Calculated properties

HSE06 predicts that Y3CuGeSe7 (space group P63) has a calculated least direct gap of 2.12 eV, a density of 5.68 g/cm³ and an energy above competing phases of 12 meV/atom. As measured, Y3CuGeSe7 (P63) has a density of 5.773 g/cm³ (hexagonal, calculated from X-ray cell).
HSE06 predicts that MoOCl4 (space group I4, No. 79) has a calculated least direct gap of 2.39 eV.
HSE06 gives Hf4Nb2O13 (space group Ima2, No. 46) a calculated least direct gap of 3.64 eV, a density of 9.23 g/cm³ and an energy above competing phases of 62 meV/atom.
HSE06 predicts that CaThI6 (space group P-31c, No. 163) has a calculated least direct gap of 3.97 eV.
r²SCANh gives MgAl2S4 (space group Pc) a calculated least direct gap of 5.07 eV, a density of 2.20 g/cm³ and an energy above competing phases of 7 meV/atom. When MgAl2S4 (Pnma) is measured, the optical gap is 4.33 eV (at 13 K, by optical absorption, on a single crystal).
HSE06 predicts that Bi2O2S (space group Pnnm, No. 58) has a calculated least direct gap of 2.04 eV.
HSE06 gives LiBiTe2 (space group R-3m) a calculated least direct gap of 1.51 eV.
vdW-DF3-opt2 predicts that Hg2PO3F (space group P1) has a calculated least direct gap of 2.46 eV.
r2SCAN gives LiAuS (space group Fddd, No. 70) a calculated least direct gap of 1.79 eV.
HSE06 predicts that LiFeF4 (space group Cmmm, No. 65) has a calculated least direct gap of 4.81 eV and a density of 3.46 g/cm³.
r2SCAN predicts that K5Co2S6 (space group C2/m, No. 12) has a calculated least direct gap of 0.74 eV.
r²SCAN+U gives paraelectric hexagonal YMnO3 a calculated least direct gap of 1.33 eV. In experiments on YMnO3 (hexagonal, P63cm), the optical gap is 1.28 eV (single crystal, 298 K, absorption edge).